1. AlB2-type YB2: PET-OMAD-S (machine-learned potential) mean atomic volume 11.8 Å³ per atom; vs experiment: volume = 12.12 Å³/atom (diffraction)
2. LaNi2 (I4/mmm): DFT (PBE) mean atomic volume 18.8 Å³ per atom; vs experiment: LaNi2 (Fd-3m): volume = 15.86 Å³/atom (diffraction)